DFT results

GaMn₂Ni martensite (I4̄m2) | r²SCAN+rVV10 | volume per atom: 12.6 A^3/atom
YAg2Al (Fm-3m) | GGA-PBEsol | density of states N(E) averaged over approximately EF ± 0.2 eV: 0.368 states/eV per atom | average vF: 6.611 10⁵ m/s | arithmetic mean of the Voigt and Reuss shear moduli: 20.83 GPa | E_VRH: 58.24 GPa | c11: 115.2 GPa | c12: 85.19 GPa
LiNaS₂Zn (P3m1) | HSE | theoretical bandgap: 3.11 eV; vs expt.: LiNaS2Zn (alloy, P-3m1): band gap = 3.41 eV (UV-Vis transmission)
lead(II) selenite (Pnma) | GGA-PBE | theoretical minimum direct band gap: 3.34 eV; vs expt.: PbSeO3 (P21/m): band gap = 3.17 eV
MoSSe (P3m1), -0.75% biaxial strain in the (0001) plane | DFT-LDA | effective mass of electrons: 0.53 mₑ
AlBaN₃Np (Cmcm) | r²SCAN | volume per atom: 17.3 A^3/atom
CoFe₃O₉Sc₂ (Cm) | r²SCAN+U | largest atomic magnetic moment: 3.80 Bohr magnetons | magnetization: 0.07 T | energy by which FM order is favored over the best competing order: -203 meV per magnetic atom
Cd₂InS₄Y (P3̄m1) | HSE | total magnetic moment per atom: 0.00 μB per atom
CaCu₂Si₂ (I4/mmm) | AM05 | volume per atom: 15.8 A^3/atom; vs expt.: volume = 16.32 Å³/atom (diffraction)
CdZr(BO3)2 (R-3c) | r²SCAN | E_form: -2.69 eV/atom
chalcopyrite BeSiN2 (I-42d) | HSE | theoretical minimum direct band gap: 4.87 eV | density: 3.27 g/cc; vs expt.: BeSiN2 (wurtzite, P63mc): density = 3.24 g/cm³ (calculated from lattice parameters, X-ray)
ordered Sc₀.₅Al₀.₅N (P4̄m2), -1.6% (001) biaxial strain | PBEsol on HSE06 bands+SOC (remark: doubtful) | spherically averaged electron mobility μn (300 K): 253.0 cm²/(V s) | mean electron mobility in the plane of strain at 300 K: 270.4 cm²/(V s) | electron mobility μ⊥ (perpendicular to the strained plane, T = 300 K): 218.3 cm²/(V s) | orientation-averaged mobility of holes at 300 K: 56.60 cm²/(V s) | 300 K average hole mobility in the plane of the applied strain: 31.60 cm²/(V s) | mobility of holes along the normal to the strained plane at T = 300 K: 106.6 cm²/(V s)